Computed values

| Crystal | Symmetry | Case | Functional | Result | expt. |
|---|---|---|---|---|---|
| KLiCu2Br4 | I222 | - | HSE06 hybrid DFT | calculated smallest direct gap 4.309 eV | - |
| Mg2C3 | Pnnm | - | AM05 | calculated smallest direct gap 2.634 eV | - |
| Cu₂HPS₄ | P1, #1 | - | r2SCAN meta-GGA | calculated smallest direct gap 1.588 eV | - |
| In3AsS3 | Cm | (010) surface, 10.1 Å film | HSE03 | calculated smallest direct gap 1.855 eV | - |
| Cs₂AuCl | Fm3̄m, #225 | - | HSE06 hybrid DFT | calculated smallest direct gap 3.939 eV | - |
| Sn₄GeTe₅ | I4, #79 | - | HSE06 hybrid DFT | calculated smallest direct gap 0.725 eV; reciprocal of the direction-averaged inverse hole effective mass 0.111 mₑ | - |
| BaO₃ | Aea2, #41 | - | HSE06 hybrid DFT | calculated smallest direct gap 4.300 eV; reciprocal of the direction-averaged inverse hole effective mass 2.348 mₑ; G_Hill 15.72 GPa; VRH-averaged elastic modulus E 42.62 GPa; Poisson's ratio νH in the Hill approximation 0.356; speed of sound (longitudinal, polycrystalline) 3.938 km s⁻¹ | - |
| NaSrRhF₆ | P312, #149 | - | HSE06 hybrid DFT | calculated smallest direct gap 4.694 eV | - |
| CaAl2S4 | I422 | +0.8% uniaxial strain along [100] | r2SCAN meta-GGA | calculated smallest direct gap 4.202 eV | CaAl2S4 (Fddd): optical gap = 4.83 eV (at 13 K, by optical absorption, on a single crystal) |
| silicon carbide | P4₂/mnm, #136 | -2% uniaxial strain along [100] | GFN1-xTB (tight binding) | calculated smallest direct gap 3.425 eV | unstrained SiC (cubic, F-43m): smallest direct gap = 6.0 eV (300 K) |
| Sr2SiO4 | Fddd | (001) surface, 16.1 Å film | PBEsol+D3(BJ) | calculated smallest direct gap 3.562 eV | - |
| CuTeAsSe | R3m | - | r2SCANh | calculated smallest direct gap 0.995 eV | - |
| Al₂Si₄S₁₁ | P1̄, #2 | - | HSE06+D3 | calculated smallest direct gap 3.090 eV; reciprocal of the direction-averaged inverse hole effective mass 1.687 mₑ | - |
| Cd₃Zn₂S₄Te | R3m, #160 | - | HSE06 hybrid DFT | calculated smallest direct gap 1.210 eV | - |
| strontium hafnate | R3̄c, #167 | - | HSE06 hybrid DFT | calculated smallest direct gap 5.819 eV | SrHfO3 (Pnma): band gap = 6.1 eV (film, spectroscopic ellipsometry) |
| ZnSnCl₆ | R3̄, #148 | +3% biaxial strain in the (0001) plane, other dimensions held | GLLB-SC | calculated smallest direct gap 3.532 eV | - |
| zinc silicate | I4̄2d, #122 | - | HSE06 hybrid DFT | calculated smallest direct gap 4.808 eV | Zn2SiO4 (willemite, R-3): band gap = 5.4 eV |
| BaSrGa₂F₁₀ | Imm2, #44 | - | r2SCANh | calculated smallest direct gap 7.105 eV | - |
| Ba₃O₂Te | P3̄m1, #164 | - | HSE06 hybrid DFT | calculated smallest direct gap 1.951 eV | - |
| CaBi₂ZrO₆ | R3, #146 | at 4.5 GPa | DFT-LDA | calculated smallest direct gap 3.205 eV | - |
| CsRb₂ReO₄ | I4̄, #82 | +0.8% biaxial strain in the (001) plane | HSE06 hybrid DFT | calculated smallest direct gap 3.387 eV; strain energy per atom 0.395 meV per atom; mean biaxial stress (tension positive) 0.342 GPa | - |
| Rb₂SeCl₆ | Fm3̄m, #225 | - | r2SCAN meta-GGA | calculated smallest direct gap 2.905 eV | - |
| AgIrS₂ | P3̄m1, #164 | - | HISS | calculated smallest direct gap 2.280 eV; reciprocal of the direction-averaged inverse hole effective mass 0.449 mₑ; elastic stiffness constant C11 203.0 GPa; elastic stiffness constant C12 80.45 GPa; elastic stiffness constant C13 76.88 GPa; elastic stiffness constant C33 121.5 GPa | - |
| Mg₃Sn₂ZnO₆ | Pm, #6 | - | B3LYP | calculated smallest direct gap 3.408 eV | - |